Calculations on cubic Mn1 Nb1 Ru1 Zn1 (F-43m) with r2SCAN yield a volume of 14.6 Å3/atom.

With r2SCAN, we obtain for cubic Dy3 Ni6 Si2 (Im-3m) a volume of 15.0 Å3/atom.

With r2SCAN+rVV10, we obtain for CsRb3Au6S5 (P31m) a volume of 29.2 Å3/atom.

Calculations on LaLu2Ni4Zn2 (C2/m) with MACE-MPA-0 (machine-learned potential) yield a volume of 17.9 Å3/atom.

With PET-OMat-S (machine-learned potential), we obtain for Y2FeC2 (C2/m) (-3% biaxial strain in the (001) plane) a volume of 14.9 Å3/atom.

With r2SCAN, we obtain for orthorhombic Mn5 Pd4 Pt1 (Pmmm) a volume of 14.7 Å3/atom.

Calculations on NiNSe (P21/c) with r2SCAN+rVV10 yield a volume of 17.3 Å3/atom.

Calculations on cubic Ca3 Po4 Sr1 (Pm-3m) (under biaxial strain of +1.5% in the (110) plane) with HSE06 yield a volume of 37.0 Å3/atom.

Calculations on orthorhombic C10H6Br2 (Pnma) with r2SCAN+rVV10 yield a volume of 12.2 Å3/atom.

With r2SCAN, we obtain for beta-LiAl (Fd-3m) a volume of 15.9 Å3/atom.

Calculations on orthorhombic Al3 As2 Sb1 (Cmc21) with PBEsol yield a volume of 24.8 Å3/atom.

Calculations on Fr3HBr2 (P-3m1) with PBE0+SOC yield a volume of 46.6 Å3/atom.

With r2SCAN, we obtain for chalcopyrite ZnSiAs2 (I-42d) a volume of 21.5 Å3/atom.

Calculations on A15 Nb3Sn with PET-MAD-S 1.6 (machine-learned potential) yield a volume of 18.8 Å3/atom. In experiments on it, the volume is 18.33 Å³/atom (diffraction).

With r2SCAN, we obtain for monoclinic O9 P3 Sb1 (Cc) a volume of 14.9 Å3/atom.

Calculations on monoclinic Bi1 Nb1 O4 (Cc) with r2SCAN yield a volume of 14.1 Å3/atom. Experiment gives Bi1 Nb1 O4 (P-1) a volume of 13.55 Å³/atom (diffraction).

Calculations on hexagonal Cu2 In3 Ti3 (P-62m) (under biaxial strain of +0.8% in the (0001) plane) with r2SCAN (remark: doubtful) yield a volume of 17.4 Å3/atom.

Calculations on CaCoP (P4/nmm) with r2SCAN+rVV10 yield a volume of 18.7 Å3/atom.

Calculations on orthorhombic Cu3 S4 Sb1 (Pmn21) with r2SCAN+rVV10 yield a volume of 19.1 Å3/atom. When Cu3 S4 Sb1 (I-42m) is measured, the volume is 19.55 Å³/atom (diffraction).

Calculations on tetragonal Co1 Ni1 Si2 Zr1 (I-4m2) (-2% axial strain in the [001] direction) with PET-OMat-S (machine-learned potential) yield a volume of 13.6 Å3/atom.

Calculations on rhombohedral Mg7 S5 Se1 Te1 (R3m) with MACE-MPA-0 (machine-learned potential) yield a volume of 19.3 Å3/atom.

With r2SCAN+U, we obtain for triclinic Ce3 O16 P4 (P1) a volume of 12.5 Å3/atom.

With r2SCAN, we obtain for monoclinic H7 Ir1 K2 (C2/c) a volume of 13.6 Å3/atom.

With r2SCAN, we obtain for Ni5Au (P4/mmm) a volume of 11.8 Å3/atom.